Computed values

* cubic MnFr2Cl6 (space group Fm-3m): r2SCAN (remark: doubtful) hole effective mass mh* harmonically averaged over directions 2.914 m₀
* cubic YZn(110)/orthorhombic CaSc2O4(101): r2SCAN+rVV10 (remark: this method failed a lab check: work of separation) work of separation per unit area 1.07 J m-2
* a-HfO2-Ta2O5-Nb2O5 (molar ratio 73.4:19.6:7): r2SCAN+rVV10 (remark: a learned potential made the glass) mass density 8.100 g cm⁻³, elastic modulus 107.583 GPa, mean cationic coordination number ⟨CN⟩ 6.027, bond length (mean) 2.047 Å, energy of formation ΔEf -3.379 eV atom⁻¹
* triclinic NiCu2Rb2Cl6 (space group P-1): r2SCAN+U+rVV10 electric field gradient (EFG) Vzz at rubidium nuclei 1.74 ×10²¹ V/m², η of the EFG at Rb 0.31, magnitude of the Rb quadrupole coupling constant 5.61 MHz, frequency of the uppermost Rb NQR line 2.85 MHz, electric field gradient (EFG) Vzz at copper nuclei 11.9 ×10²¹ V/m², η of the EFG at Cu 0.05
* β-magnesium pyrophosphate, N(O) defect, direct coordinates 0 0 0.5, Wyckoff symbol 2c: HSE06 acceptor ionization energy (0/-) 2.38 eV, (0/-) level's depth below the conduction band minimum 5.12 eV
* orthorhombic AlCu3 (space group Immm): r2SCAN single-crystal elastic constant C11 162 GPa, single-crystal elastic constant C12 150 GPa, single-crystal elastic constant C13 143 GPa, single-crystal elastic constant C22 166 GPa, single-crystal elastic constant C23 135 GPa, single-crystal elastic constant C33 178 GPa
* monoclinic AuRbBrCl2 (space group C2/m): r2SCAN+rVV10 effective mass of holes in the b direction 0.32 m₀, hole effective mass mh* at 13° from [001] 0.51 m₀, hole effective mass mh* at 13° from the (100) normal 1.5 m₀
* monoclinic Ca2Sr3Ba6 (space group C2/m): r2SCAN electron population outside the atomic regions per formula unit 0.18
* tetragonal Sn2ZnCdAs4 (space group I-4), (001) facet: r2SCAN+rVV10 γ_surf 0.81 J m-2
* LiMgZnBeScSe5 (space group Pm), ion: Mn2+: r2SCAN+U, scaled to measurement Mn²⁺ emission energy (r2SCAN+U) 1.73 eV
* tetragonal CoFeBaAs2 (space group I-4m2): r2SCAN maximum local spin magnetic moment μ_spin within a sphere 2.88 μ_B
* monoclinic V3Te2Se2 (space group C2/m): r2SCAN DOS(EF) (with SOC) 0.15 per eV per atom
* ScGaN2 (space group Pmc21): r2SCAN median photon energy of the optical transitions 6.480 eV
* monoclinic CoSr2PN (space group P21/m): r2SCAN and HSE06 centre of the most intense infrared absorption band 282 cm-1, intensity of the strongest IR band 1556 km/mol, total infrared intensity 3748 km/mol, highest longitudinal-optic (LO) polar mode frequency 748 cm-1
* monoclinic RbLuS2O8 (space group P2/c): r2SCAN B/G 1.50, longitudinal elastic wave velocity (vl) 3.96 km s⁻¹, transverse acoustic velocity 2.35 km s⁻¹, mean sound speed 2.61 km s⁻¹, Debye temperature 322 K, minimum lattice contribution to the thermal conductivity 0.83 W/m·K
* BeCd5Se2Te4 (space group P3m1): r2SCAN E_form -0.56 eV atom⁻¹
* WNi4/ZnSe(001) metal-semiconductor junction: r2SCAN with HSE06 band edges (remark: this method failed its lab check) φBn 1.28 eV, φBp 1.01 eV
* C6H6N4O2 (space group P-1), -3% biaxial strain in the (001) plane: rVV10 mean atomic volume 8.9 Å³/atom [expt.: unstrained C6H6N4O2 (P-1): volume 9.31 Å³/atom (153 K, diffraction)]
* tetragonal Zn6GeSi2Se12 (space group I-42m), V(Se)^0 defect, in the selenium-rich limit: r2SCAN defect formation energy 2.20 eV
* hexagonal MoNa6As4 (space group P63mc): r2SCAN+rVV10 Mo–As nearest-neighbor distance 2.39 Å, Na–As nearest-neighbor distance 2.91 Å
* rhombohedral KIBrF (space group R3m): HSE06 calculated bandgap energy 2.63 eV
* Be3As2 (space group P42/nmc), temperature: 900, bands: hse06, carriers: holes, doping: 19: strained cells' levels (r2SCAN, without spin-orbit coupling) deformation potential E_def of the valence band 2.8 eV
* Cd2SnGeAs2Sb2 (space group P1): PBEsol E_form -0.01 eV atom⁻¹
* trigonal SnTiS4 (space group P3m1): LDA CBM effective mass 0.83 m₀
* triclinic Sc3O5 (space group P-1): r2SCAN mean atomic volume 11.6 Å³/atom
* monoclinic Ga7InN8 (space group Cm), holes in the valence band: HSE06 with spin–orbit coupling maximum power factor per unit relaxation time (PF/τ) at 300 K 13 ×10¹⁰ W/(m K² s), maximum power factor per unit relaxation time (PF/τ) at 600 K 38 ×10¹⁰ W/(m K² s), maximum power factor per unit relaxation time (PF/τ) at 900 K 62 ×10¹⁰ W/(m K² s)
* triclinic VCuP2S6 (space group P1): r2SCAN+rVV10 single-crystal elastic constant C11 124 GPa, single-crystal elastic constant C12 37.5 GPa, single-crystal elastic constant C13 9.7 GPa, single-crystal elastic constant C22 124 GPa, single-crystal elastic constant C23 10.2 GPa, single-crystal elastic constant C33 35.7 GPa
* monoclinic RbAuSe2O8 (space group C2/m): r2SCAN shear modulus 15.2 GPa, Young's modulus E 38.1 GPa, Poisson's ratio (μ) 0.25, ρ 4.97 g cm⁻³, bulk modulus 20.2 GPa, Ranganathan–Ostoja-Starzewski anisotropy index 2.6
* triclinic FeTeCl7 (space group P1), at 2 gigapascals: r2SCAN+D3(BJ) (remark: doubtful) CBM effective mass 5.02 m₀
* trigonal Sb3SeBr7 (space group P3m1): r2SCAN+rVV10 E_form -0.58 eV atom⁻¹
* Ca8Mg8SbO4(AsO4)7F8 (space group C2): r2SCANh total magnetic moment per atom 0.00 μ_B/atom
* monoclinic HgAg2SiSe3Te (space group Cm), (001) in-plane biaxial strain of +1.5%: r2SCAN wavenumber of the lowest-lying optical phonon at the Brillouin zone centre (negative if imaginary) 10.36 cm-1